Calculated properties

ZnHfO3 [R3c]; mTASK; electron effective mass: 0.44 electron masses
Pt5Pd5Cr2 [C2/m, no. 12]; r2SCAN; mean Bader charge (Cr): 1.15 e; mean Bader charge (Pd): -0.06 e; mean Bader charge (Pt): -0.40 e
CaGeSi [Imma, no. 74]; PET-OMAD-S (machine-learned potential); shear modulus (Hill average): 19.41 GPa; Young's modulus (Hill average): 52.54 GPa; Poisson's ratio (Hill average): 0.354; longitudinal speed of sound in a polycrystal: 4.612 km/s; transverse speed of sound in a polycrystal: 2.194 km/s; elastic Debye temperature: 273.8 K
CaBa4B3N6 [Im-3m, no. 229], (211)-oriented surface, terminated by N (out of 3 N) over Ba2CaB and, on the other side, terminated by 2 N (out of 3 N) over Ba2B2; r2SCAN; mean surface energy: 0.51 J/m²; mean tensile surface stress averaged over directions: -0.1 N/m
MoWY2Ge2C [Cm, no. 8], uniaxial strain ε = +3% along [001]; r2SCAN; lattice constant a: 11.20 Å; lattice constant b: 3.800 Å; lattice constant c: 7.377 Å; density: 7.952 g/cm³; mean distance to the nearest neighbour: 2.341 Å; shortest distance from Ge to its first shell of neighbours: 2.568 Å
Sr2AsBr [R-3m, no. 166], neutral Br-site vacancy (V(Br)), Br-rich conditions; r2SCAN; formation energy: 4.30 eV
NpPbNa2O6 [P21/c, no. 14]; r2SCAN; energy above hull: 26 meV/atom; cohesive energy: 4.78 eV/atom; density: 7.29 g/cm³; formation energy with spin-orbit coupling: -2.141 eV/atom
Ti3Ca2O8 [C2/m, no. 12], Ti-site vacancy (V(Ti)), Wyckoff position 4h (0, 0.27, 0.5); HSE06; transition level below conduction band (+4/+3): 3.34 eV
Li2NbPO6 [R-3]; r2SCAN (remark: doubtful); electron effective mass: 1.76 electron masses
Nb12O29 [C2/m]; PBEsol; volume: 13.9 Å³ per atom; vs measured: volume 13.96 Å³/atom (diffraction)
NaYbC2O6 [Pmc21, no. 26]; r2SCAN; hole mass (along a): 1.6 m_e; hole mass (along b): 8.7 m_e; hole mass (along c): 17 m_e
Pd2Pt [Cmcm, no. 63], uniaxial strain ε = -4.5% along [001]; HSE06; calculated band gap: 0.00 eV
MgFe2Cl8 [C2/m]; r2SCAN+U+rVV10 (remark: Some of its fitted couplings may be false, so none of these values can be relied on); Curie Weiss temperature: -39 K
PuPd7 [Fm-3m]; r2SCAN; density: 12.72 g/cm³; cohesive energy: 4.38 eV/atom; states at Fermi level: 0.64 per eV per atom
Zr5YO12 [P1, no. 1]; r2SCAN; rms displacement at 298 K (O, a): 0.081 Å; rms displacement at 298 K (O, b): 0.077 Å; rms displacement at 298 K (O, c): 0.079 Å
Sr3O5C [I4/mcm, no. 140], Cl dopant on an O site (Cl(O)), Wyckoff position 16l (0.12, 0.62, 0.33); HSE06; transition level above valence band (+1/0): 4.55 eV; transition level below conduction band (+1/0): 2.03 eV; transition level above valence band (0/-1): 4.60 eV; transition level below conduction band (0/-1): 1.98 eV
Pb2O5Se [C2/m, no. 12], holes; r2SCAN with spin–orbit coupling; Seebeck coefficient at 300 K (doping 1e+18 per cm³): 637 μV/K; Seebeck coefficient at 300 K (doping 1e+19 per cm³): 439 μV/K; Seebeck coefficient at 300 K (doping 1e+20 per cm³): 244 μV/K; Seebeck coefficient at 300 K (doping 1e+21 per cm³): 86 μV/K
Ga5Ir2Ca [Immm, no. 71]; r2SCAN; electrons per atom (filled shells, Ir 5d): 8.1; band centre from the Fermi level (filled shells, Ir 5d): -2.99 eV; electrons per atom (filled shells, Ga 4s): 1.1; band centre from the Fermi level (filled shells, Ga 4s): -6.70 eV; electrons per atom (filled shells, Ga 4p): 2.1; band centre from the Fermi level (filled shells, Ga 4p): -3.84 eV
Ga2Y5Si2 [Cmce, no. 64]; r2SCAN; plasma frequency: 2.14 eV; rms Fermi velocity: 2.32 ×10⁵ m/s; resistivity times mean free path: 27.2 ×10⁻¹⁶ Ω m²; lowest plasma frequency: 1.95 eV; highest plasma frequency: 2.25 eV; resistivity times mean free path along best axis: 24.4 ×10⁻¹⁶ Ω m²
Ga6CuPd2 [P-3m1, no. 164]; r2SCAN; interband ε2 (0.5 eV): 124; interband ε2 (0.75 eV): 53; interband ε2 (1 eV): 34; interband ε2 (1.25 eV): 22; interband ε2 (1.5 eV): 15; interband ε2 (2 eV): 13
CoFeBaP2 [F222, no. 22]; r2SCAN+rVV10 (remark: doubtful: it includes the strain energy of another functional's geometry); formation energy: -0.84 eV per atom
ZnCuCs2Cl6 [I4/mmm, no. 139]; r2SCAN+U+rVV10; volume: 25.8 Å³ per atom
CoMn2O4 [I41/amd]; r2SCAN+U; electron density of states mass: 1.9 m_e; effective density of conduction states at 300 K: 6.5e+19 per cm³; distance to the next conduction band of its spin: 0.06 eV; hole mass: 3.6 m_e; hole density of states mass: 7.8 m_e; effective density of valence states at 300 K: 5.5e+20 per cm³
Pd2Si (palladium silicide) [P-62m, no. 189], holes; r2SCAN with spin–orbit coupling (remark: The undoped crystal's own electrons and holes change the coefficient by 10 μV/K or more up to 10²¹ per cm³ at 300 K, up to 10²¹ at 600 K and up to 10²¹ at 900 K, and the second set's often at heavier doping and lower temperature too. Those values hang on the overlap, and on giving electrons and holes the same relaxation time. HSE06 gives these bands no gap); Seebeck coefficient at 600 K (doping 1e+18 per cm³): 11 μV/K; Seebeck coefficient at 600 K (doping 1e+19 per cm³): 11 μV/K; Seebeck coefficient at 600 K (doping 1e+20 per cm³): 11 μV/K; Seebeck coefficient at 600 K (doping 1e+21 per cm³): 10 μV/K
In3Au10 [P63/m, no. 176]; r2SCAN; states at the Fermi level: 0.29 per eV per atom
WAlO4 [C2/m, no. 12]; r2SCAN+U; nearest neighbours (Al–O): 1.89 Å; nearest neighbours (W–O): 1.91 Å
Ir4Mg8B [Fd-3m, no. 227]; r2SCAN; volume: 17.3 Å³ per atom
huntite-type neodymium ferroborate, for T = 300 K; r2SCAN+U; lattice thermal conductivity (a): 3.6 W/(m K); lattice thermal conductivity (b): 3.6 W/(m K); lattice thermal conductivity (c): 4.1 W/(m K)
Pr2Ni5B4 [C2/m]; r2SCAN; formation energy: -0.47 eV per atom
SnAg6F12 [R-3, no. 148]; r2SCAN; calculated band gap: 0.00 eV
AlCr7VTa3 [P3m1, no. 156]; r2SCAN; unscreened plasma energy of free electrons: 3.12 eV; least unscreened plasma energy over polarisations: 3.02 eV; lowest plasmon: 21.05 eV; sunlight absorbed by an opaque piece: 38 %; daylight through a 10 nm film: 12 %; width of hyperbolic range: 0.00 eV
PdTe2O5 [C2/c, no. 15]; r2SCAN+rVV10; distance to the next valence band: 0.19 eV